| Crystal | Symmetry | Case | Theory | Remark | Result | experimental value |
|---|---|---|---|---|---|---|
| cubic Na4H3Cl | Pm-3m | - | DFT (PBEsol) | - | calculated E_g 3.23 eV | - |
| β-LiAl | Fd-3m | -2% biaxial strain in the (001) plane | DFT (PBEsol) | doubtful | electron-phonon resistivity at 300 K 30.5 μΩ·cm | unstrained LiAl (Fd-3m): resistivity = 27 μΩ cm (295 K) |
| trigonal NbTiLaO6 | P312 | - | r2SCAN meta-GGA | - | crystallographic density D_x 5.13 g/cm³; formation energy with respect to competing phases 23 meV per atom; cohesive energy (E_coh) 6.94 eV atom⁻¹ | - |
| triclinic MnBF6 | P-1 | - | r²SCAN+U+rVV10 | - | crystallographic density D_x 3.18 g/cm³; formation energy with respect to competing phases 12 meV per atom | - |
| Li2SrNF | Cmcm | - | r²SCAN+rVV10 | without LO-TO splitting | highest-frequency Γ mode without LO–TO splitting 607 1/cm | - |
| ZrAl | P4/mmm | - | DFT (PBEsol) | - | bulk modulus B 111 GPa | - |
| monoclinic Ni2LiO4 | P2/m | - | r2SCAN meta-GGA | the magnetic order is undecided | net magnetic moment μ 0.14 μ_B/atom | - |
| trigonal TiHf2N3 | P-3m1 | - | DFT (PBEsol) | - | ΔH_f -1.95 eV atom⁻¹ | - |
| Ca2PdH5 | Immm | wavelength: 633, thickness: 10 | r²SCAN+rVV10 | - | colour coordinate b* 14; chroma C* 15; flat-surface solar absorptance 56 %; T_vis (daylight, 10 nm thick film) 71 %; spectral width of the hyperbolic region 2.44 eV; absolute reflectance anisotropy between polarizations at 633 nm 57 points | - |
| orthorhombic tin dichloride difluoride | Cmce | - | rev-vdW-DF2 | - | crystallographic density D_x 3.29 g/cm³; formation energy with respect to competing phases -35 meV per atom | - |
| monoclinic RbTe4 | P2_1/c | - | HSE06 hybrid DFT | - | calculated smallest direct gap 0.52 eV; calculated E_gap with SO coupling 0.42 eV | - |
| rhombohedral CoLa2Cs2S5 | R3m | - | r²SCAN+rVV10 | - | volume per atom 29.2 Å3/atom | - |
| L12 Al3Li | - | - | DFT (PBEsol) | - | density of states within about 0.2 eV of the Fermi energy 0.324 states/eV per atom; mean magnitude of the group velocity on the Fermi surface 11.50 10⁵ m/s; G_VRH 43.25 GPa; polycrystalline Young's modulus (Hill) 106.8 GPa; elastic constant C11 127.4 GPa; elastic constant C12 36.74 GPa | - |
| rhombohedral ULiO3 | R3c | - | r2SCAN meta-GGA | - | crystallographic density D_x 7.62 g/cm³; formation energy with respect to competing phases -33 meV per atom; cohesive energy (E_coh) 6.30 eV atom⁻¹ | - |
| trigonal ZrSSe | P3m1 | free-standing 2D crystal, 2 layers | MACE-MPA-0+D3(BJ) (machine-learned potential) | - | cleaving energy 0.44 J/m^2 | - |
| cubic CuBaP | P2_13 | - | r²SCAN+rVV10 | - | ΔH_f -0.88 eV atom⁻¹ | - |